Calculated properties

tetragonal MgHf4Zr5 in P4/mmm by r2SCAN -> ΔE_hull 73 meV atom⁻¹, cohesive energy (E_coh) 5.51 eV per atom, electronic density of states at the Fermi level N(EF) 1.16 per eV per atom, Sommerfeld constant without mass enhancement 27.4 mJ/(mol K²), ρ 8.64 g/cm³, spin-orbit-corrected formation energy per atom 0.046 eV per atom
orthorhombic Zr5Ga2Sb2 in Cmce by r2SCAN -> ΔE_hull 26 meV atom⁻¹, cohesive energy (E_coh) 5.15 eV per atom, electronic density of states at the Fermi level N(EF) 0.70 per eV per atom, Sommerfeld constant without mass enhancement 14.85 mJ/(mol K²), ρ 7.15 g/cm³, spin-orbit-corrected formation energy per atom -0.790 eV per atom
cubic ZrTaV4 in F-43m by PBEsol+DMFT -> Sommerfeld coefficient 36.162 mJ/(mol K²)
Pd4Cu5Sb in P-1 by r2SCAN -> ΔE_hull 44 meV atom⁻¹, cohesive energy (E_coh) 4.02 eV per atom, electronic density of states at the Fermi level N(EF) 0.28 per eV per atom, Sommerfeld constant without mass enhancement 6.7 mJ/(mol K²), ρ 10.37 g/cm³, spin-orbit-corrected formation energy per atom -0.171 eV per atom
tetragonal La2Rh2In in P4/mbm by r2SCAN -> S_vib(50 K) 52.5 J/(mol K), S_vib(100 K) 119.5 J/(mol K), S_vib(200 K) 200.5 J/(mol K), S_vib(298 K) 249.0 J/(mol K), S_vib(600 K) 336.0 J/(mol K), S_vib(1000 K) 399.5 J/(mol K)
tetragonal SrCo2P4 in I4/mmm by r2SCAN -> ΔE_hull 57 meV atom⁻¹, cohesive energy (E_coh) 4.22 eV per atom, electronic density of states at the Fermi level N(EF) 0.44 per eV per atom, Sommerfeld constant without mass enhancement 7.28 mJ/(mol K²), ρ 4.74 g/cm³
BaAg2 in P6/mmm by r2SCAN -> heat capacity at constant volume (50 K) 49.5 J/(mol K), heat capacity at constant volume (100 K) 66.6 J/(mol K), heat capacity at constant volume (200 K) 72.6 J/(mol K), heat capacity at constant volume (298 K) 73.8 J/(mol K), heat capacity at constant volume (600 K) 74.7 J/(mol K), heat capacity at constant volume (1000 K) 74.7 J/(mol K)
PdPt3In in Pnma by r2SCAN -> ΔE_hull 20 meV atom⁻¹, cohesive energy (E_coh) 5.07 eV per atom, electronic density of states at the Fermi level N(EF) 0.86 per eV per atom, Sommerfeld constant without mass enhancement 10.10 mJ/(mol K²), ρ 16.81 g/cm³, spin-orbit-corrected formation energy per atom -0.335 eV per atom
monoclinic Ti2CPb in C2/m by PBEsol+DMFT -> Sommerfeld coefficient 6.280 mJ/(mol K²)
Rh, +1.2% [111] uniaxial strain by PBEsol+DMFT -> Sommerfeld coefficient 3.737 mJ/(mol K²); vs measured: unstrained Rh (Fm-3m): Sommerfeld coefficient = 4.65 mJ/(mol K²) (from 1.8 to 4.2 K, from the heat capacity)
Sc6SiAs2Te3 in C2/m by r2SCAN -> ΔE_hull 25 meV atom⁻¹, cohesive energy (E_coh) 4.83 eV per atom, electronic density of states at the Fermi level N(EF) 0.40 per eV per atom, Sommerfeld constant without mass enhancement 11.3 mJ/(mol K²), ρ 5.00 g/cm³, spin-orbit-corrected formation energy per atom -1.374 eV per atom
cubic MgInGa4 in F-43m by r2SCAN -> ΔE_hull 144 meV atom⁻¹, cohesive energy (E_coh) 2.51 eV per atom, electronic density of states at the Fermi level N(EF) 0.44 per eV per atom, Sommerfeld constant without mass enhancement 6.18 mJ/(mol K²), ρ 5.87 g/cm³
orthorhombic Ti5MnIr6 in Immm by r2SCAN -> ΔE_hull 4 meV atom⁻¹, cohesive energy (E_coh) 6.68 eV per atom, electronic density of states at the Fermi level N(EF) 0.54 per eV per atom, Sommerfeld constant without mass enhancement 15.4 mJ/(mol K²), ρ 13.58 g/cm³, spin-orbit-corrected formation energy per atom -0.885 eV per atom
trigonal Mn6CAs2 in P-31m, pressurized to 10 GPa by PBEsol+DMFT -> Sommerfeld coefficient 55.143 mJ/(mol K²)
monoclinic La2Pd2Ga in C2/m by r2SCAN -> ΔE_hull 52 meV atom⁻¹, cohesive energy (E_coh) 4.60 eV per atom, electronic density of states at the Fermi level N(EF) 0.78 per eV per atom, Sommerfeld constant without mass enhancement 9.15 mJ/(mol K²), ρ 7.87 g/cm³
Sn3SeS3 in P21/m by r²SCAN+rVV10 -> heat capacity at constant volume (50 K) 66.5 J/(mol K), heat capacity at constant volume (100 K) 116.9 J/(mol K), heat capacity at constant volume (200 K) 154.7 J/(mol K), heat capacity at constant volume (298 K) 164.5 J/(mol K), heat capacity at constant volume (600 K) 172.2 J/(mol K), heat capacity at constant volume (1000 K) 173.6 J/(mol K)
monoclinic Pt5As in C2/m by r2SCAN -> ΔE_hull 74 meV atom⁻¹, cohesive energy (E_coh) 5.30 eV per atom, electronic density of states at the Fermi level N(EF) 0.66 per eV per atom, Sommerfeld constant without mass enhancement 9.42 mJ/(mol K²), ρ 18.74 g/cm³, spin-orbit-corrected formation energy per atom -0.056 eV per atom
tetragonal W4Ru in I4/m by PBEsol+DMFT -> Sommerfeld coefficient 11.065 mJ/(mol K²)
K2S3 in Cmc21 by r²SCAN+rVV10 -> heat capacity at constant volume (50 K) 44.0 J/(mol K), heat capacity at constant volume (100 K) 81.5 J/(mol K), heat capacity at constant volume (200 K) 107.0 J/(mol K), heat capacity at constant volume (298 K) 115.5 J/(mol K), heat capacity at constant volume (600 K) 122.0 J/(mol K), heat capacity at constant volume (1000 K) 124.0 J/(mol K)
cubic RuTe2 in Pa-3 by r²SCAN, quasi-harmonic to first order, at constant pressure, with the electrons' part, if any -> CP (r²SCAN, T = 300 K) 71.7 J/(mol K); vs measured: heat capacity = 72.42 J/(mol K) (powder, 298.15 K, adiabatic calorimetry)
BaAg2O2 in I41/amd by r²SCAN, harmonic, at constant volume -> constant-volume heat capacity at 298 K (r2SCAN, harmonic approximation) 112.0 J/(mol K)
cubic TiAuAl in F-43m by r2SCAN -> S_vib(50 K) 7.2 J/(mol K), S_vib(100 K) 25.2 J/(mol K), S_vib(200 K) 60.6 J/(mol K), S_vib(298 K) 86.4 J/(mol K), S_vib(600 K) 136.2 J/(mol K), S_vib(1000 K) 173.7 J/(mol K)
orthorhombic CsTlHg2S4 in I222 by r²SCAN, harmonic -> r2SCAN first phonon gap ω_top/ω_bottom (no gap = 1) 1.14, DFT-r2SCAN zero point energy 26.8 meV atom⁻¹, vibrational entropy S_vib at 298 K (r2SCAN) 351.2 J/(mol K)
Cu2InCrO4 in P-3m1 by r²SCAN+U -> heat capacity at constant volume (50 K) 32.8 J/(mol K), heat capacity at constant volume (100 K) 68.8 J/(mol K), heat capacity at constant volume (200 K) 124.0 J/(mol K), heat capacity at constant volume (298 K) 155.2 J/(mol K), heat capacity at constant volume (600 K) 185.6 J/(mol K), heat capacity at constant volume (1000 K) 194.4 J/(mol K)
orthorhombic Ta2Mo5Co in Pmmm by PBEsol+DMFT -> Sommerfeld coefficient 48.112 mJ/(mol K²)
hexagonal LaPt4Al6 in P-6m2 by r2SCAN -> ΔE_hull 12 meV atom⁻¹, cohesive energy (E_coh) 5.49 eV per atom, electronic density of states at the Fermi level N(EF) 0.38 per eV per atom, Sommerfeld constant without mass enhancement 9.9 mJ/(mol K²), ρ 9.58 g/cm³, spin-orbit-corrected formation energy per atom -1.097 eV per atom
cubic HfIrCo4 in F-43m by PBEsol+DMFT -> Sommerfeld coefficient 99.00 mJ/(mol K²)
cubic CdZn3Se4 in P-43m by r2SCAN -> S_vib(50 K) 44.0 J/(mol K), S_vib(100 K) 116.8 J/(mol K), S_vib(200 K) 228.8 J/(mol K), S_vib(298 K) 303.2 J/(mol K), S_vib(600 K) 439.2 J/(mol K), S_vib(1000 K) 540.8 J/(mol K)
YCuZnP2 in P3m1 by r2SCAN -> S_vib(50 K) 13.5 J/(mol K), S_vib(100 K) 49.0 J/(mol K), S_vib(200 K) 110.5 J/(mol K), S_vib(298 K) 154.5 J/(mol K), S_vib(600 K) 237.5 J/(mol K), S_vib(1000 K) 300.5 J/(mol K)
PdIn with Pt on 2 of 10 Pd sites and Sn on 3 of 10 In sites by r2SCAN (remark: it fails the test of stability) -> (V_compound − V_elements)/V_elements -14.5 %, heat of formation -0.507 eV/atom, energy with respect to the most stable combination of other phases 0.086 eV/atom
melt-quenched amorphous N27Si73 (mass density 2.443 g cm⁻³) by r²SCAN+rVV10 (remark: a learned potential made the glass) -> vibrational entropy (300 K) 1.91 k_B per atom, zero-point energy per atom 80.2 meV atom⁻¹
ZrGeO4 in I41/a by r²SCAN, quasi-harmonic to first order, at constant pressure, with the electrons' part, if any -> CP (r²SCAN, T = 300 K) 108.0 J/(mol K)